First-principles data

According to PBEsol, Zr5GaSn2 (I4/mcm) has a bulk modulus of 118 GPa.
According to r2SCAN+D4, Ag(NO3)2 (C2/c) has a bulk modulus of 25 GPa.
At the PBEsol level, HfTi4N5 (No. 139) shows a bulk modulus of 289 GPa.
According to r²SCAN, La2PtCu3Ge4 (No. 115) has a bulk modulus of 108 GPa.
According to BLYP, NaVSi2O6 pyroxene has a bulk modulus of 110 GPa. When it is measured, the bulk modulus is 114.7 GPa (single crystal, single-crystal XRD in diamond-anvil cell to 11 GPa).
According to PBEsol, TiTaNb2 (No. 216) has a bulk modulus of 170 GPa.
At the PBEsol level, ScTe (P-6m2) shows a bulk modulus of 71 GPa.
According to r²SCAN, Nb4InC2Se (No. 187) has a bulk modulus of 173 GPa.
At the r2SCAN+rVV10 level, TiTaSe4 (No. 10) shows a bulk modulus of 41 GPa.
At the r²SCAN level, MgPdZn3 (No. 11) shows a bulk modulus of 85 GPa.
According to r²SCAN, Mg2AuIn (P4/mmm) has a bulk modulus of 60 GPa.
At the r²SCAN level, NiPd2Sb2 (No. 72) shows a bulk modulus of 116 GPa.
According to MACE-MPA-0 (machine-learned potential), Hf5In3 (No. 123) has a bulk modulus of 95 GPa.
According to r²SCAN, Ti2CrGe (No. 216) has a bulk modulus of 119 GPa.
According to r2SCAN+rVV10, gallium arsenate (No. 13) has a bulk modulus of 239 GPa.
At the PET-OMAD-S (machine-learned potential) level, WRu5 (No. 189) shows a bulk modulus of 320 GPa.